DFT results

LaP3O9·3H2O (P-6) was studied in r²SCAN, where its mean atomic volume equals 10.9 A^3/atom. Measurements on LaP3O9·3H2O (P-6) find a volume of 10.91 Å³/atom (298 K, diffraction). Within r²SCAN, InNbF6 (R-3m) is found to have a mean atomic volume of 16.8 A^3/atom.